compound & symmetry & system & theory & remark & result & measured \\
\hline
Zn$_{2}$AlBa & #225 & - & PBEsol & - & lowest optical phonon at the zone centre (negative if imaginary) 99.51 cm⁻¹ & - \\
2Ha-TaSe$_{2}$ & - & under +3.38% shear between [1-100] and [0001] & r²SCAN+D3(BJ) & - & lowest optical phonon at the zone centre (negative if imaginary) 16.06 cm⁻¹ & - \\
Zn$_{5}$CdSe$_{6}$ & #160 & - & r2SCAN & - & lowest optical phonon at the zone centre (negative if imaginary) 27.82 cm⁻¹; mean lattice thermal conductivity at 300 K 7.688 W/(m K); lattice thermal conductivity across the c axis at 300 K 8.741 W/(m K); lattice thermal conductivity along the c axis at 300 K 5.582 W/(m K); mean lattice thermal conductivity at 300 K with a single isotope of each element 7.982 W/(m K) & Zn5CdSe6 (alloy, F-43m): thermal conductivity 3.946 W/(m K) (295 K, photopyroelectric diffusivity and effusivity) \\
MgBaTe$_{2}$ & #160 & - & MACE-MPA-0 (machine-learned potential) & - & lowest optical phonon at the zone centre (negative if imaginary) 63.85 cm⁻¹ & - \\
orthorhombic Ti$_{3}$Zn$_{2}$NiInAl$_{2}$ & Amm2 & - & PBEsol & - & lowest optical phonon at the zone centre (negative if imaginary) 102.8 cm⁻¹ & - \\
IrTaGe & #189 & - & PBEsol & - & lowest optical phonon at the zone centre (negative if imaginary) 43.11 cm⁻¹ & - \\
Mo3S5Te & P31m & on the lattice of Hf3S5Te & rVV10 & doubtful: a control may not isolate what it is meant to, or may not be quite as described & lowest optical phonon at the zone centre (negative if imaginary) -195.9 cm⁻¹ & - \\
SnMgF$_{6}$ & #225 & - & r2SCAN & - & lowest optical phonon at the zone centre (negative if imaginary) -49.94 cm⁻¹; mean electronic relative permittivity 1.881; long-wavelength refractive index (mean over directions) 1.371; birefringence (extraordinary less ordinary index) 0.000 & - \\